Calculated properties

Ba4SeTe3 (space group #47), 6 GPa; DFT-PBEsol (remark: without LO-TO splitting); top zone-centre optical mode 148 cm-1
NaCuO2 (space group #12), T/K = 300; DFT-r2SCAN; a-axis phonon thermal conductivity κ_ph 6.2 W/(m K); lattice thermal conductivity along [010] 41 W/(m K); c-axis phonon thermal conductivity k_ph 7.3 W/(m K)
largely disordered CaTi on amorphous Al2O3 with 2 O/nm² between them; r2SCAN with HSE06 band edges (remark: a learned potential made the glass; doubtful); p-type Schottky barrier height 4.958 eV
Si0.875Sn0.125/Si on Si0.875Ge0.125(001); HSE06 + spin-orbit coupling; band offset CBM(second layer) − CBM(first layer) -0.0445 eV; band offset VBM(first layer) − VBM(second layer) 0.432 eV; calculated band gap of the first layer 0.660 eV; calculated band gap of the second layer 1.05 eV
BTe (space group #166); r2SCAN + spin-orbit coupling; Seebeck coefficient S (undoped, DOS scattering, 900 K) 427 μV K⁻¹
orthorhombic YTiO3; DFT-r2SCAN; highest magnetic moment on any atom 0.65 Bohr magnetons; magnetic polarization J 0.20 T; energy change from FM to the most stable non-FM ordering 10 meV per magnetic atom; vs observed: ordered moment 0.753 μB (for Ti, 2 K, neutron powder diffraction), saturation moment per atom 0.168 μB (orthorhombic GdFeO3-type perovskite, single crystal, 5 K, SQUID magnetometry)
BaMg2(PO4)2 (space group #148), T/K = 300; DFT-r2SCAN; frequency ω at which the normalized cumulative κ_L of 100 nm grains reaches 50% 139 cm-1; frequency ω at which the normalized cumulative κ_L of 100 nm grains reaches 90% 366 cm-1
Y5ScIn3 (space group P-62m); DFT-r2SCAN; V_zz(Sc) -0.77 ×10²¹ V/m²; EFG asymmetry parameter η at the Sc site 0.00; magnitude of the Sc quadrupole coupling constant 4.11 MHz; highest ν_NQR(Sc) 0.881 MHz
Sr2Hf7O16 (space group R-3); DFT-r2SCAN; bulk modulus 197 GPa
Li4VF7 (space group #216); r2SCAN+U; density-of-states mass of conduction electrons 16 m0; conduction-band effective DOS at room temperature 1.6e+21 cm⁻³; splitting between the lowest CB and the next like-spin CB 1.84 eV; energy separation to the opposite-spin conduction band minimum 1.26 eV; hole effective mass 34 m0; m_dh* 19 m0
2D heterostructure BiOCl/ZrS3; r2SCAN+rVV10 with HSE06 band edges; band offset CBM(top layer) − CBM(bottom layer) -0.0679 eV
Co(0001) on ZnWO4(010); r2SCAN+rVV10 (remark: this method failed a lab check: a work of adhesion's change between two substrates); work of interfacial separation per unit area 1.07 J/m2; work of adhesion W_ad (at most 2γ_metal) 1.07 J/m2; wetting angle θ 126 degrees